* orthorhombic calcium indium nitride Ca2InN in Cmcm, orthorhombic: GGA-PBE mean atomic volume 22.4 A^3/atom; vs measured: volume 22.16 Å³/atom (diffraction)
* KAu3O2 in P-3m1: rev-vdW-DF2 mean atomic volume 22.8 A^3/atom